DFT results

Formula; Symmetry; Case; Functional; Remark; Result; measured
AgInGeS4; I-4; -; MACE-MPA-0+D3(BJ) (machine-learned potential); -; bulk modulus 35 GPa; -
KNiTe3U; Cmcm; -; r2SCAN+rVV10; -; "N_3d(EF) of Ni in states/(eV·Ni atom) 0.60; N_6d(EF) of U in states/(eV·U atom) 0.11; N_5f(EF) of U in states/(eV·U atom) 0.74; N_5s(EF) of Te in states/(eV·Te atom) 0.003; N_5p(EF) of Te in states/(eV·Te atom) 0.11"; -
Ir2Pt2Cu3; P-1; -; DFT-HSE06; -; DOS near EF (about ±0.4 eV) 0.602 states/eV per atom; -
AuY3Zn8; R3m; -; DFT-r2SCAN; -; cell volume per atom 17.9 Å3/atom; -
CdSe4Zn3; I-42m; -; r2SCAN+rVV10; -; bulk modulus 64 GPa; -
Tl3F4; R-3m; -; DFT-r2SCAN; -; "E_hull 57 meV per atom; E_coh 3.29 eV atom⁻¹; density 6.99 g/cm3; formation energy with SOC -1.820 eV atom⁻¹"; -
In2GaAlAs4; I-4; -; DFT-r2SCAN; -; magnetic moment 0.00 Bohr magnetons per atom; -
PtRhScSn; I-4m2; -; DFT-HSE06; doubtful: it includes the strain energy of another functional's geometry; enthalpy of formation -1.10 eV atom⁻¹; -
PdAg2Au; I4/mmm; -; DFT-r2SCAN; -; "real dielectric function ε1(633 nm) -7.6; imaginary part of the dielectric constant at a wavelength of 633 nm 12"; -
Cl4GaNa; P212121; (001) slab; DFT-r2SCAN; -; surface energy γ 0.06 J m⁻²; -
I2MgO6; P21; mobile holes (h⁺); HSE06+SOC; The holes are so heavy that they may hop rather than move in bands, which the calculation assumes; "peak relaxation-time-normalized power factor at room temperature 10 ×10¹⁰ W/(m K² s); peak relaxation-time-normalized power factor at 600 K 15 ×10¹⁰ W/(m K² s); peak relaxation-time-normalized power factor at 900 K 16 ×10¹⁰ W/(m K² s)"; -
GaGeO3; P-31m; -; DFT-r2SCAN; -; calculated Eg^dir 3.13 eV; -
chalcopyrite BeP2Si; -; -; DFT-r2SCAN; signs depend on the cell's orientation; "piezoelectric coefficient e14 -0.18 C/m²; piezoelectric coefficient e36 -0.15 C/m²"; -
NbPt2Ru4Ta; I4/mmm; -; DFT-PBEsol; -; min. optical phonon freq. at Γ (imag. as negative) 86.80 cm-1; -
AgF3Ni; R-3c; -; r2SCAN+U; -; "F_vib including zero-point energy at 50 K 41 meV per atom; F_vib including zero-point energy at 100 K 37 meV per atom; F_vib including zero-point energy at 200 K 21 meV per atom; F_vib including zero-point energy at 298 K -6 meV per atom; F_vib including zero-point energy at 600 K -128 meV per atom; F_vib including zero-point energy at 1000 K -348 meV per atom"; -
EuO6SrTiZr; F-43m; -; DFT-r2SCAN; -; magnetic moment 0.70 Bohr magnetons per atom; -
Ti5Zn2; C2/m; -; DFT-r2SCAN; -; "per-atom electron population of the occupied Ti(3d) states 3.0; titanium 3d band centre (filled states only, Fermi level at zero) -1.23 eV; per-atom electron population of the occupied Zn(3d) states 9.9; zinc 3d band centre (filled states only, Fermi level at zero) -7.26 eV"; -
VMo6; R-3m; (10-11) surface, 11.2 Å film; DFT (LDA); -; DOS near EF (about ±0.2 eV) 0.675 states/eV per atom; -
triclinic NiO6V2; -; -; r2SCAN+U; -; calculated band gap 2.22 eV; -
MnS8Y6; Fm-3m; -; DFT-r2SCAN; -; "shear modulus μ 51.8 GPa; Young's modulus 130 GPa; ν 0.25; density 4.24 g/cm3; bulk modulus 87.2 GPa; universal elastic anisotropy index 1.2"; -
hcp Tc; P63/mmc; -; r2SCAN+rVV10; -; cell volume per atom 14.1 Å3/atom; volume = 14.30 Å³/atom (diffraction)
GaSSe2Y4; P2/m; -; DFT-r2SCAN; -; "abs. cross section per particle volume (small sphere in water, 400–700 nm) 24 μm²/μm³; abs. cross section per particle volume (small sphere in water, 700–1350 nm) 11 μm²/μm³"; -
CaGaPt; P63/mmc; -; DFT-PBEsol; -; ρλ product along [001] 13.44 10⁻¹⁶ Ω m²; -
Al4Co4TaTi; Cmmm; -; rVV10+SOC; -; calculated band gap 0.00 eV; -
AuCu6Sn5; P-6m2; Pd_Cu defect (site 1 of 3), 1 in 18; DFT (LDA); doubtful: it includes the strain energy of another functional's geometry; ΔE_sub -1.04 eV; -
Bi2GeO5; Cmc21; -; G₀W₀@r2SCAN, with spin-orbit coupling where it matters, averaged at 300 K, over all directions; -; avg. mh* at the G0W0 level 2.00 m0; -
MgP4; P21/c; at 7.5 GPa; DFT-PBEsol; -; min. optical phonon freq. at Γ (imag. as negative) 114.5 cm-1; -
Y4Pd2Cu; R-3m; -; DFT-r2SCAN; -; "interband ε2 at 0.5 eV 102; interband ε2 at 0.75 eV 63; interband ε2 at 1 eV 30; interband ε2 at 1.25 eV 18; interband ε2 at 1.5 eV 12; interband ε2 at 2 eV 7.7"; -
AgB2CuS4; I-4; +2.4% biaxial strain in the (100) plane; DFT-HSE06; -; min. optical phonon freq. at Γ (imag. as negative) 65.43 cm-1; -
PdAu3In2; C2/m; -; DFT-r2SCAN; -; "per-atom electron population of the occupied Pd(4d) states 9.4; palladium 4d band centre (filled states only, Fermi level at zero) -3.23 eV; per-atom electron population of the occupied Au(5d) states 9.7; gold 5d band centre (filled states only, Fermi level at zero) -4.50 eV; per-atom electron population of the occupied In(5s) states 1.2; indium 5s band centre (filled states only, Fermi level at zero) -5.98 eV"; -
BaCu4As2; R-3m; (10-14) surface, ending in Cu over Cu and As; DFT-r2SCAN; -; out-of-plane displacement of outer copper atoms (positive away from the slab centre) -0.52 angstrom; -
Ge2MgNi2Sc; P21/m; no spin; DFT-r2SCAN; -; cell volume per atom 15.1 Å3/atom; -